| formula | unit cell volume, experimental |
|---|---|
| Ta (bcc, Im-3m, 2 atoms per cell) | 36.26 Å³, or 18.13 Å³ per atom |
| Bi2Se3 (C33, R-3m, hexagonal axes, 15 atoms per cell) | 422.3 Å³, or 28.15 Å³ per atom |
| Cs2O (R-3m, hexagonal axes, 9 atoms per cell, X-ray powder diffraction) | 297.9 Å³, or 33.10 Å³ per atom |
| LaFePO (P4/nmm, 8 atoms per cell, 10 K, neutron powder diffraction) | 133 Å³, or 16.63 Å³ per atom |